Computed values

rock-salt NaCl, at 4 GPa / PBE / theoretical band gap 5.5 eV [experiment: NaCl (rock-salt, Fm-3m) at ambient pressure: band gap 8.5 eV (approximate)]
Na₂SrSnSe₄ (space group Fmm2) / DD-r2SCANH with spin-orbit coupling / theoretical band gap 3.0 eV
NaBC (space group P6̄m2) / r2SCAN+rVV10 / theoretical band gap 0.6 eV
zinc-blende AlAs (space group F-43m) / GW (G0W0@PBE) / theoretical band gap 2.1 eV [experiment: band gap 2.15 eV (zincblende, 300 K, indirect)]
Al2SnO(BO3)2 (space group R-3) / r2SCAN+rVV10 / theoretical band gap 4.2 eV
beta-Sn, at 8 GPa / PW91 / theoretical band gap 0.0 eV [experiment: Sn (I41/amd) at ambient pressure: band gap 0 eV (a metal, no gap)]
1T-SnS₂ / GW (G0W0@PBE) / theoretical band gap 2.0 eV [experiment: band gap 2.34 eV (indirect absorption edge at 5-300 K)]
YAg2Sn (space group Fm-3m) / LDA / theoretical band gap 0.0 eV